At the r2SCAN level, CdSO4 (Cmcm) shows a lowest optical phonon at the zone centre (negative if imaginary) of 41.61 cm⁻¹, a mean linear thermal expansion coefficient at 300 K of 5.843 10⁻⁶/K, a mean Grüneisen parameter at 300 K of 0.480, a heat capacity at constant pressure at 300 K of 100.74 J/(mol K) and an entropy at 298.15 K of 122.16 J/(mol K). Experiment gives CdSO4 (Pmn21) a standard entropy of 123.1 J/(mol K) (298.15 K, calorimetry). Experiment gives CdSO4 (α) a heat capacity of 99.6 J/(mol K) (298 K).
According to r2SCAN, W2Fe5SiB2 (P4/mbm) has an energy above hull of 121 meV/atom, a cohesive energy of 5.79 eV/atom, a states at Fermi level of 0.59 per eV per atom, an unenhanced Sommerfeld coefficient of 14.0 mJ/(mol K²), a density of 11.26 g/cm³ and a formation energy with spin-orbit coupling of -0.153 eV/atom.
At the r2SCAN level, Re3Tc (P6_3/mmc) shows an energy above hull of 5 meV/atom, a cohesive energy of 7.22 eV/atom, a states at Fermi level of 0.78 per eV per atom, an unenhanced Sommerfeld coefficient of 7.40 mJ/(mol K²), a density of 18.69 g/cm³ and a formation energy with spin-orbit coupling of 0.011 eV/atom.
At the r2SCAN level, Mg4Zr5 (I4/mmm) shows an energy above hull of 67 meV/atom, a cohesive energy of 3.87 eV/atom, a states at Fermi level of 0.76 per eV per atom, an unenhanced Sommerfeld coefficient of 16.11 mJ/(mol K²) and a density of 4.52 g/cm³.
At the r²SCAN+U, quasi-harmonic to first order, at constant pressure, with the electrons' part, if any level, NaO3 (Imm2) shows a heat capacity at constant pressure at 300 K by r2SCAN+U of 81.6 J/(mol K).
According to self-consistent phonons (a learned potential corrected by r²SCAN, on DFT's structure as the potential relaxed it when warm), A15 Ta3Au (Pm-3n) (temperature: 300) has a vibrational entropy at 300 K by SCPH in a potential corrected to r2SCAN of 167.6 J/(mol K), a temperature from which it is stable by SCPH in a potential corrected to r2SCAN of 0.0 K and an anharmonicity σ, without zero-point motion, at 300 K by SCPH in a potential corrected to r2SCAN of 0.18.
According to r2SCAN, Ag2FeSiS4 (Pc) has an isochoric heat capacity (50 K) of 60.8 J/(mol K), an isochoric heat capacity (100 K) of 107.2 J/(mol K), an isochoric heat capacity (200 K) of 157.6 J/(mol K), an isochoric heat capacity (298 K) of 177.6 J/(mol K), an isochoric heat capacity (600 K) of 193.6 J/(mol K) and an isochoric heat capacity (1000 K) of 197.6 J/(mol K).
At the r2SCAN level, CaPd4Al3 (R-3m) shows an energy above hull of 61 meV/atom, a cohesive energy of 4.49 eV/atom, a states at Fermi level of 0.37 per eV per atom, an unenhanced Sommerfeld coefficient of 7.04 mJ/(mol K²) and a density of 6.72 g/cm³.
According to PET-OMat, anharmonic (SCPH), on a structure that the potential relaxed and DFT didn't, La6Ir3Pt (P2_1/m) (temperature: 900) has a vibrational entropy at 900 K by SCPH in a learned potential of 777 J/(mol K), a temperature from which it is stable by SCPH in a learned potential of 0.0 K and an anharmonicity σ, without zero-point motion, at 900 K by SCPH in a learned potential of 0.39.
At the PBEsol+DMFT at 600 K with a fixed double counting level, Ti5Nb3 (Pmm2) shows a magnetic ions' share of the states at the poorer edge of the gap by DMFT, taken as 0 if there is no gap or a wide band sets it of 0.00 % and an electronic heat capacity coefficient by DMFT of 41.04 mJ/(mol K²).
According to r²SCAN+U, quasi-harmonic to first order, at constant pressure, with the electrons' part, if any, Y4NiMn3O12 (P-1) has a heat capacity at constant pressure at 300 K by r2SCAN+U of 396 J/(mol K).
According to r2SCAN, Mn6Rh5Pd (Cmmm) has an energy above hull of 8 meV/atom, a cohesive energy of 4.66 eV/atom, a states at Fermi level of 0.67 per eV per atom, an unenhanced Sommerfeld coefficient of 18.8 mJ/(mol K²) and a density of 9.32 g/cm³.